Task: estimate the r2SCAN result for Sr8Mn4SnGe7O4S24 [Cm, No. 8].
Answer: bulk modulus 45 GPa

Q: What does r2SCAN give for CaAgAsO4 [Cmcm, No. 63]?
A: The net moment is 0.00 μB/atom.

Task: estimate the r2SCAN result for D019 Fe3Ge.
Answer: volume 12.3 Å³/atom
In the lab, Fe3Ge (P63/mmc) shows a volume of 12.21 Å³/atom (diffraction).

Task: estimate the LDA result for SiGe [P3m1, No. 156] (at 4.5 GPa) (remark: without LO-TO splitting).
Answer: top optical phonon 436 cm-1
Experiment gives Si0.5Ge0.5 (diamond-type random alloy, Fd-3m) a highest zone-centre phonon of 490 cm⁻¹ (film, 300 K, Raman scattering).

Q: What does PBEsol give for Ag2AlGaSe2Te2 [C2, No. 5] (remark: without LO-TO splitting)?
A: The top optical phonon is 331 cm-1.

Q: What does HSE06 give for Y3Ru2Ni [P4/mmm, No. 123] (+2% biaxial strain in the (110) plane)?
A: The lowest optical phonon at the zone centre (negative if imaginary) is 59.63 cm⁻¹.

Q: What does r2SCAN give for W2Ni5Ir2 [P-1]?
A: The mean Bader charge (W) is 0.92 e, the mean Bader charge (Ni) is -0.08 e and the mean Bader charge (Ir) is -0.73 e.

Q: What does r2SCAN give for Mg2STe [P3m1, No. 156] (-2% uniaxial strain along [0001])?
A: The energy relative to the unstrained cell is 1.899 meV/atom and the uniaxial stress, positive in tension is -1.061 GPa.

Task: estimate the PBEsol result for Ag2Co8Ni [C2/m, No. 12].
Answer: net moment 1.26 μB/atom

Q: What does r2SCAN give for Co2GeSi [P21]?
A: The density is 8.07 g/cm³, the energy above competing phases is 71 meV/atom, the cohesive energy is 4.70 eV/atom and the states at Fermi level is 0.19 per eV per atom.

Task: estimate the r2SCAN+U result for Zn2NiF6 [C2/m, No. 12].
Answer: net moment 0.00 μB/atom

Q: What does r2SCAN+rVV10 give for P4/mmm MnGa(001) on Pnma Co2Si(001)?
A: The shortest distance across is 2.31 Å.